r2SCAN gives BePt6RhTiSi (Imm2) a volume of 14.6 Å³ per atom. PET-MAD-S 1.6 (machine-learned potential) gives SnSrCs2Cl6 (Fm-3m) a shear modulus (Hill average) of 9.60 GPa, a Young's modulus (Hill average) of 25.32 GPa, an elastic constant C11 of 49.90 GPa, an elastic constant C12 of 9.99 GPa, an elastic constant C44 of 5.60 GPa and a Poisson's ratio (Hill average) of 0.319. When CoSi2 (Fm-3m) is measured, the volume is 12.87 Å³/atom (diffraction). SG4 predicts that CoSi2 (cobalt disilicide) (I4/mcm) has a volume of 11.8 Å³ per atom. HSE06 predicts that Cs2CdZn3F12 (R-3m) has a sizes of the largest moments within atomic spheres (Zn) of 0.18 μB and a sizes of the largest moments within atomic spheres (F) of 0.14 μB. r2SCAN predicts that NbRh5Pt6 (Immm) has a reflectance (450 nm) of 71 %, a reflectance (550 nm) of 71 %, a reflectance (633 nm) of 71 % and a reflectance (650 nm) of 72 %. r2SCAN predicts that Al5GaPd6 (Immm) has a colour CIELAB (L*) of 74, a colour CIELAB (a*) of 33, a colour CIELAB (b*) of 22 and a colour CIELAB (C*) of 40. RPA@r2SCAN predicts that NiSnN2 (I-42d) has an energy of formation of 0.43 eV per atom. r2SCAN gives Ru2BiBa3O9 (C2/c) a net moment of 0.00 μB per atom.